First-principles data

Calculations on tetragonal BaSi$_{2}$P$_{2}$ in P4$_{2}$mc, no. 105 with DFT (r2SCAN) yield a refractive indices for light polarised (across c) of 3.163 and a refractive indices for light polarised (along c) of 3.016. Calculations on α-cadmium diphosphide with DFT (r2SCAN) yield a refractive indices for light polarised (along a) of 2.898, a refractive indices for light polarised (along b) of 2.962 and a refractive indices for light polarised (along c) of 3.023. When CdP2 (P43212) is measured, the refractive index is 3.422 (single crystal, at 632.8 nm, in the basal plane, 293 K) and the refractive index is 3.281 (single crystal, at 632.8 nm, along c, 293 K). With DFT (r2SCAN), we obtain for β-zinc metaphosphate a refractive indices for light polarised (at θ = 4° from z and φ = 180° from x) of 1.570, a refractive indices for light polarised (along b) of 1.576 and a refractive indices for light polarised (at θ = 86° from z and φ = 0° from x) of 1.579. Measurements on ZnP2O6 (amorphous) find a refractive index of 1.526 (at 546.1 nm). Calculations on orthorhombic PtGeSe in Pca2$_{1}$, no. 29 with DFT (r2SCAN) yield a refractive indices for light polarised (along a) of 4.367, a refractive indices for light polarised (along b) of 4.361 and a refractive indices for light polarised (along c) of 4.398. Calculations on CaCu2GeS4 in I-42m with DFT (r2SCAN) yield a refractive indices for light polarised (across c) of 2.608 and a refractive indices for light polarised (along c) of 2.557. With DFT (r2SCAN), we obtain for triclinic SrWN$_{3}$ in P1, no. 1 a refractive indices for light polarised (at θ = 55° from z and φ = −96° from x) of 2.338, a refractive indices for light polarised (at θ = 49° from z and φ = 136° from x) of 2.785 and a refractive indices for light polarised (at θ = 60° from z and φ = 17° from x) of 2.909. Calculations on rhombohedral CaBiO$_{3}$ in R3, no. 146 with DFT (r2SCAN) yield a refractive indices for light polarised (across c) of 2.241 and a refractive indices for light polarised (along c) of 2.009. With r2SCAN and r2SCAN+rVV10, we obtain for orthorhombic Sr$_{2}$ZnAsP in Cmc2$_{1}$, no. 36 a refractive indices for light polarised (along a) of 2.963, a refractive indices for light polarised (along b) of 2.897 and a refractive indices for light polarised (along c) of 2.985.